Computed values

Task: estimate the r2SCAN result for HfTiB3 [Cmcm].
Answer: electric field gradient V_zz at Hf 8.97 ×10²¹ V/m², electric field gradient asymmetry η at the hafnium nucleus 0.54, magnitude of the Hf quadrupole coupling constant 731 MHz, highest-frequency Hf NQR line 152 MHz, electric field gradient V_zz at Ti 2.47 ×10²¹ V/m² and electric field gradient asymmetry η at the titanium nucleus 0.33

Task: estimate the HSE06 result for In2O3 [#12].
Answer: calculated energy band gap 2.02 eV
In the lab, In2O3 (Ia-3) shows a band gap of 2.8 eV (indirect).

Q: What does r2SCAN give for the (111) surface of LiCu2Si [#225] (terminated by a half-occupied layer of Li, with Cu beneath)?
A: The workfunction is 3.20 eV.

Q: What does HSE06 + spin-orbit coupling give for ordered InTe0.5Se0.5 [#187]?
A: The σ/τ (undoped, 300 K) is 1e-05 ×10¹⁸ per Ω m s, the σ/τ (undoped, 600 K) is 0.0081 ×10¹⁸ per Ω m s and the σ/τ (undoped, 900 K) is 0.094 ×10¹⁸ per Ω m s.

Task: estimate the r2SCAN result for BaSnTeO6 [#149] (remark: signs depend on the cell's orientation).
Answer: piezoelectric coefficient d14 1.3 pC/N and piezoelectric coefficient d22 1.9 pC/N

Q: What does r2SCAN give for Ti5Ge2As2 [#64]?
A: The unscreened Drude plasma energy is 1.95 eV, the lowest bare plasma energy over all polarisations is 1.75 eV, the lowest plasmon energy is 19.13 eV, the fraction of incident sunlight absorbed by an opaque specimen is 48 %, the luminous transmittance T_lum for a 10 nm thin film is 33 % and the hyperbolic window width is 0.00 eV.

Task: estimate the r2SCAN+rVV10 result for a tin dioxide (110)/ScAlN2 (110) [wurtzite (10-10)] stack, coincidence cell 2.
Answer: separation work 1.82 J/m^2, shortest interatomic distance across the interface 1.99 angstrom and potential step due to the interface dipole 1.56 eV

Task: estimate the PBE0 result for Si on Hf's site next to interstitial H in HfSiO4 [I41/amd] (remark: some electrons of Si_Hf–H_i(-3) may be the host's own).
Answer: pair binding energy (Si_Hf^2- + H_i^1- -> (Si_Hf–H_i)^3-, positive if bound) -0.15 eV

Q: What does r2SCAN give for Sr2TaNbF14 [Pm] (-0.75% biaxial strain in the (001) plane)?
A: The first-shell Ta bond distance (max.) is 2.009 angstrom and the out-of-plane strain normal to (001) is 0.662 %.

Q: What does r2SCAN give for Mg2Pd5Au5 [#12]?
A: The density of electronic states g(E) within roughly 0.4 eV on either side of the Fermi level is 0.356 states/eV per atom.

Task: estimate the EAM (force field) result for PtAl5 [#12].
Answer: atomic volume 15.6 Å3/atom

Q: What does HSE06 give for KGa2Cl7 [#33]?
A: The calculated minimum vertical gap between the valence and conduction bands is 5.81 eV and the calculated band gap with SOC is 5.79 eV.

Q: What does r2SCAN give for Ti3RuO8 [#71]?
A: The elastic constant C44 is 44.3 GPa, the elastic constant C55 is 127 GPa and the elastic constant C66 is 112 GPa.

Task: estimate the r2SCAN result for Rb2CdGeS4 [I-4] (on the lattice of K2CdGeS4).
Answer: lowest Γ-point phonon frequency excluding acoustic modes (imaginary reported as negative) 44.59 cm^-1, direction-averaged optical dielectric constant 4.271, n_avg (long-wavelength limit, mean over directions) 2.067 and birefringence Δn (n_e − n_o) -0.105

Task: estimate the HSE06 result for CsPb2PuBr8 [P2/m].
Answer: calculated minimum vertical gap between the valence and conduction bands 3.34 eV

Task: estimate the r2SCAN+rVV10 result for Cu2TeCl6 [#148].
Answer: electric field gradient V_zz at Cl 14.8 ×10²¹ V/m², electric field gradient asymmetry η at the chlorine nucleus 0.71, magnitude of the Cl quadrupole coupling constant 29.2 MHz and highest-frequency Cl NQR line 15.8 MHz

Q: What does r2SCAN+U+rVV10 give for NiIBr [P63mc]?
A: The m_e* in the ab plane is 2.7 m₀.

Task: estimate the MACE-MPA-0 (machine-learned potential) result for Ti5CN4 [#187].
Answer: Hill-averaged shear modulus G_H 98.51 GPa, isotropic Young's modulus in the Voigt–Reuss–Hill (VRH) scheme 264.7 GPa, second-order elastic constant C11 526.1 GPa, second-order elastic constant C12 181.1 GPa, second-order elastic constant C13 117.3 GPa and second-order elastic constant C33 652.6 GPa
In experiments on Ti5CN4 (alloy, Fm-3m), the Young's modulus is 451 GPa (298 K, sound velocity).

Q: What does r2SCAN give for Li10N3I [#187]?
A: The calculated minimum vertical band gap in the presence of SOC is 2.18 eV.

Q: What does HSE06 give for chalcopyrite CuInSe2 [I-42d] (at 4 GPa)?
A: The calculated energy band gap is 0.90 eV.
Experiment gives CuInSe2 (I-42d) at ambient pressure a band gap of 1.03 eV.

Task: estimate the r2SCAN+rVV10 shifted to the HSE06 gap result for C6H7ClO3 [#62].
Answer: RI (long-wavelength limit) 1.74, ion-clamped dielectric constant 3.02, real part of the complex refractive index at 589 nm 1.79, birefringence Δn at long wavelengths 0.371, 589 nm birefringence 0.431 and V-number 20

Q: What does r2SCAN give for Hf3V2Ga6 [#59]?
A: The logarithmic volume derivative of the magnetic moment is 2.66 and the incompressibility K is 123 GPa.

Q: What does r2SCAN give for the (001) surface of SrMg2Pd [#63] (Mg-terminated, with SrPd beneath)?
A: The tensile surface stress τ averaged over in-plane directions is 0.6 N/m.

Task: estimate the PBEsol result for a sheet of ordered SnS0.5Se0.5 (remark: doubtful).
Answer: conduction-band effective mass 0.13 m₀

Task: estimate the r2SCAN result for the (111) surface of Ti2VAl [#63].
Answer: workfunction 3.78 eV

Q: What does r2SCAN give for a complex of an interstitial H atom and an O interstitial in sapphire (Al2O3) (remark: the host may rearrange around H_i–O_i(-3))?
A: The metastable (2−/3−) triple acceptor level above the valence band is 4.45 eV.

Q: What does r2SCANh give for Zn26AuO27 [#139]?
A: The density ρ is 7.31 g/cm³ and the decomposition energy (negative if stable) is 139 meV atom⁻¹.

Q: What does HSE06 + spin-orbit coupling give for Al0.9375Ga0.0625As0.5625P0.4375/GaAs on GaAs(110)?
A: The conduction band lineup (second layer measured from the first layer) is 0.010 eV, the valence band lineup (first layer measured from the second layer) is -0.697 eV, the calculated E_g(first layer) is 1.991 eV and the calculated E_g(second layer) is 1.304 eV.

Q: What does r2SCAN+rVV10 give for rhodium (001)/rock salt-type strontium oxide (001) (remark: this method failed a lab check: a work of adhesion's change between two substrates)?
A: The ideal work of separation (W_sep) is 1.18 J/m^2, the work of adhesion (capped at twice the metal surface energy) is 1.18 J/m^2 and the contact angle is 128 °.

Task: estimate the r2SCAN result for Mg2Ni2Al [#15].
Answer: magnitude of the Ni quadrupole coupling constant 13.7 MHz, highest-frequency Ni NQR line 7.07 MHz, electric field gradient V_zz at Al -3.41 ×10²¹ V/m², electric field gradient asymmetry η at the aluminum nucleus 0.44, magnitude of the Al quadrupole coupling constant 12.1 MHz and highest-frequency Al NQR line 3.50 MHz

Q: What does r2SCAN+U give for the (100) surface of Mn4OF6 [#137] (terminated by 2 F, with 2 Mn beneath, from the bulk band edges)?
A: The CBM depth below vacuum is 2.39 eV.

Q: What does PBEsol give for Hf3TiCN3 [Pm-3m]?
A: The lowest Γ-point phonon frequency excluding acoustic modes (imaginary reported as negative) is 151.0 cm^-1.